With r2SCAN+rVV10, we obtain for Na₃TbAc₂S₆ (C2/m, #12) a volume per atom of 26 A^3/atom. With r2SCAN+rVV10, we obtain for C₆H₁₆I₂N₂Pd (C2/c, #15) a number of 2p electrons per nitrogen atom in filled states of 3.1, a normalized first moment of the occupied N 2p projected density of states about the VBM of -5.40 eV, a number of 1s electrons per hydrogen atom in filled states of 0.7, a normalized first moment of the occupied H 1s projected density of states about the VBM of -5.53 eV, a number of 4d electrons per palladium atom in filled states of 9.0 and a normalized first moment of the occupied Pd 4d projected density of states about the VBM of -1.62 eV. Calculations on La₂Ni₃RuGe₄ (P4̄m2, #115) with r2SCAN yield a number of 4d electrons per ruthenium atom in filled states of 7.4, an occupied Ru 4d band center relative to the Fermi level of -2.41 eV, a number of 4s electrons per germanium atom in filled states of 1.4, an occupied Ge 4s band center relative to the Fermi level of -8.96 eV, a number of 4p electrons per germanium atom in filled states of 2.9 and an occupied Ge 4p band center relative to the Fermi level of -3.32 eV. Calculations on Li replacing Mg (Li_{Mg}) in Ba₂MgGa₂P₄ (C2/m, #12) with HSE06 yield a (+1/-1) level relative to the valence band maximum of 0.60 eV and a (+1/-1) level's depth below the conduction band minimum of 0.31 eV. With PET-OMat-S (machine-learned potential), we obtain for lithium orthotantalate (Li₃TaO₄) (Pmn2₁, #31) a volume per atom of 12 A^3/atom. Experimentally, Li3TaO4 (C2/c) has a volume of 9.43 Å³/atom (293 K, diffraction). Calculations on Y₂Cu₃Al₅ (Ibam, #72) with r2SCAN yield a formation energy per atom of -0.5 eV per atom. With r2SCAN, we obtain for manganese in copper at 600 K a grain boundary segregation free energy of -0.234 eV, a solute segregation energy at the strongest trapping site of -0.346 eV and a volume change per solute atom of 3.48 Å3. Calculations on Zr6In2N (P4/mmm) (-0.5% uniaxial strain along [110]) with PBEsol yield a volume per atom of 19 A^3/atom. Calculations on HfTa₅Mo₄ (P4/mmm, #123) with r2SCAN yield an elastic stiffness constant C11 of 344 GPa, an elastic stiffness constant C12 of 145 GPa, an elastic stiffness constant C13 of 144 GPa, an elastic stiffness constant C33 of 313 GPa, an elastic stiffness constant C44 of 49.4 GPa and an elastic stiffness constant C66 of 47.6 GPa. With RPBE, we obtain for Ti₃ZnN (Cmcm, #63) (compare: mixture) a RPBE equilibrium volume of 14.07 A^3/atom and a ΔE_f (RPBE) of -0.818 eV per atom. Calculations on CuMg₂Ta₂O₈ (C2/c, #15) with r2SCAN yield a total magnetic moment per atom of 0.1 μB/atom. With r2SCAN, we obtain for Mo5As4Se (P-6m2) a total magnetic moment per atom of 0.0 μB/atom. With PBEsol+DMFT at 600 K with a fixed double counting, paramagnetic, we obtain for Ca₂MnAl₃ (P6₃/mmc, #194) a DMFT-calculated electronic gap of the paramagnet of 0.0 eV, a largest DMFT instantaneous on-site magnetic moment (z component) of 3.47 Bohr magnetons and a largest dynamically screened local magnetic moment along a single axis in the paramagnetic phase (DMFT) of 3.28 Bohr magnetons. Calculations on thallium(III) iodate (Tl(IO₃)₃) (R3̄, #148) with r2SCAN + SOC yield a magnitude of the valence-band spin splitting of 0.00 meV, a linear spin-splitting coefficient for holes of 0.00 eV Å, a CB spin splitting of 0.00 meV and a k-linear conduction-band spin-splitting coefficient of 0.00 eV Å. Calculations on a Sn–H defect pair (Sn_{Zn}–Hᵢ) in wurtzite zinc oxide with HSE06 yield a metastable (+2/+1) level relative to the valence band maximum of 0.91 eV and a metastable (+2/+1) level's depth below the conduction band minimum of 1.62 eV. Calculations on RbTbZnTe3 (Cmcm) with r2SCAN+rVV10 shifted to the HSE06 gap (remark: 4f levels left out) yield a calculated E_onset − E_g of 0.20 eV, a photon energy at which the direct absorption coefficient reaches 10 μm⁻¹ of 2.81 eV, a linear absorption coefficient (direct transitions, 589 nm) of 0.0086 per μm and an ideal PCE at 0.5 μm absorber thickness (direct transitions only) of 15.4 %. Calculations on Zn vacancy in chalcopyrite ZnSiAs2 (I-42d) with r2SCAN with HSE06 band edges (remark: further charges may be stable) yield a number of unpaired spins in charge state -1 of 1 and a number of unpaired spins in charge state -2 of 0.00. Calculations on LuAgSn (P63mc) with r2SCAN yield an electric field gradient (EFG) V_zz at lutetium nuclei of -4.03 ×10²¹ V/m², a lutetium electric field gradient (EFG) asymmetry parameter of 0.00, an unsigned quadrupole coupling constant (QCC) of Lu of 340 MHz, a highest zero-field quadrupole resonance frequency of the Lu nuclei of 72.8 MHz, an electric field gradient (EFG) V_zz at silver nuclei of 0.58 ×10²¹ V/m² and a silver electric field gradient (EFG) asymmetry parameter of 0.00. Calculations on interstitial Te in CsNaTe (P4/nmm) with r2SCAN+rVV10 with HSE06 band edges (remark: further charges may be stable) yield an emission linewidth at room temperature for hole capture by the -2 charge state of 0.44 eV. With r2SCAN, we obtain for Ag₅S₂F (Cm, #8) a resistivity × MFP, worst axis of 244 ×10⁻¹⁶ Ω m². With r2SCAN+rVV10, we obtain for Ba₄ZnBi₄ (P4₂/nmc, #137) an intraband plasma frequency of 2.11 eV, a r.m.s. Fermi speed of 3.05 ×10⁵ m/s, an interconnect figure of merit ρλ of 35.7 ×10⁻¹⁶ Ω m², a smallest principal plasma frequency of 2.08 eV, a maximum Drude plasma frequency of 2.17 eV and a product of bulk resistivity and mean free path (ρ_0λ) along the optimal axis of 34.0 ×10⁻¹⁶ Ω m². With r2SCAN, we obtain for Sc₈PdGa₂ (C2/m, #12) a distance between the nearest scandium and palladium atoms of 2.70 Å and a distance between the nearest scandium and gallium atoms of 2.80 Å. With r2SCAN+U shifted to the HSE06 gap, we obtain for SrBiFeO₄ (P2₁/m, #11) a photon energy at which the direct absorption coefficient reaches 1 μm⁻¹ of 3.85 eV, a calculated E_onset − E_g of 0.10 eV, a photon energy at which the direct absorption coefficient reaches 10 μm⁻¹ of 4.26 eV, a linear absorption coefficient (direct transitions, 589 nm) of 0.00 per μm and an ideal PCE at 0.5 μm absorber thickness (direct transitions only) of 0.2 %. Calculations on the hexagonal AuSn (101̄0)/pyrochlore Gd₂Ti₂O₇ (110) interface with r2SCAN+rVV10 (remark: this method failed a lab check: work of separation) yield a work of separation of 0.60 J m⁻². With r2SCAN+rVV10, we obtain for Ca₂LaSe₃ (Immm, #71) a formation energy per atom of -2.3 eV per atom. With r2SCAN+U shifted to the HSE06 gap, we obtain for Sr2AcUO6 (P21/c) a photon energy at which the direct absorption coefficient reaches 1 μm⁻¹ of 5.56 eV, a calculated E_onset − E_g of 1.60 eV, a photon energy at which the direct absorption coefficient reaches 10 μm⁻¹ of 5.74 eV, a linear absorption coefficient (direct transitions, 589 nm) of 0.00 per μm and an ideal PCE at 0.5 μm absorber thickness (direct transitions only) of 0.0 %. With r2SCAN with HSE06 band edges, we obtain for a missing Ca atom (v_{Ca}) in calcium metagermanate (CaGeO₃) (I4₁/a, #88) (site (0.12, 0.0, 0.25), multiplicity 16, Wyckoff letter f) (remark: further charges may be stable) a number of unpaired spins in charge state +2 of 0.00, a number of unpaired spins in charge state +1 of 1, a number of unpaired spins in charge state 0 of 0.00, a number of unpaired spins in charge state -1 of 1 and a number of unpaired spins in charge state -2 of 0.00. With r2SCAN, we obtain for silica (SiO₂) (Cmc2₁, #36) a dimensionless Fröhlich coupling strength for electrons of 1.99, a binding energy of the electron polaron of 204 meV, an e⁻ polaron eff. mass of 0.89 m0 and a mean energy of the longitudinal polar phonons of 100 meV. With LDA (VWN), we obtain for PtTe (R-3m) (+1.6% biaxial strain in the (0001) plane) a N(E) within ~0.2 eV of E_F of 0.480 states/eV per atom and a mean Fermi velocity ⟨v_F⟩ of 7.795 10⁵ m/s. With HSE06, we obtain for Al replacing La (Al_{La}) in a-La₁₈.₁₈Si₁₈.₁₈O₆₃.₆₄ (mean of the individual site values) (remark: this method missed its lab check; a learned potential made the glass) a vertical transition level (+1 → 0) relative to the valence band maximum of 3.21 eV and an E_CBM − ε_vert(+1→0) of 2.62 eV. With r2SCAN-L, we obtain for BaLaFeTaO₆ (I4̄, #82) (uniaxial [100] strain of -0.8%) a N(E) within ~0.2 eV of E_F of 0.153 states/eV per atom, a spin polarization near E_F of -100 % and a maximum local spin moment of 3.559 Bohr magnetons. Calculations on beta-dicalcium silicate with r2SCAN yield a first moment of the normalized calcium partial phonon density of states of 216 cm^-1, a first moment of the normalized silicon partial phonon density of states of 596 cm^-1 and a first moment of the normalized oxygen partial phonon density of states of 454 cm^-1.